Formula; Symmetry; System; Functional; Remark; Average volume per atom [Å³ per atom]; expt.
CrCs2F4; I4/mmm; -; DFT (PBEsol); not the ground state; 19; -
SrAu2Bi; Fm-3m; -; r2SCAN+rVV10; -; 24; -
InAs (indium arsenide); Pa-3; -; PET-MAD-S 1.6+D3(BJ) (machine-learned potential); -; 26; InAs (F-43m): volume 27.79 Å³/atom (diffraction)
ordered Mg0.8Cd0.2Te; P3m1; -; r2SCAN+rVV10; -; 34; -
Al6CaPd; P4/mmm; -2.4% biaxial strain in the (001) plane; DFT (r2SCAN); -; 19; -
Ge4La2MnRh3; P-4m2; -; DFT (r2SCAN); -; 19; -
LiMnV(PO4)2F2; P1; -; r2SCAN+U; -; 11; -
Al2Ca2Ge2Sr; Immm; -; DFT (r2SCAN); -; 26; -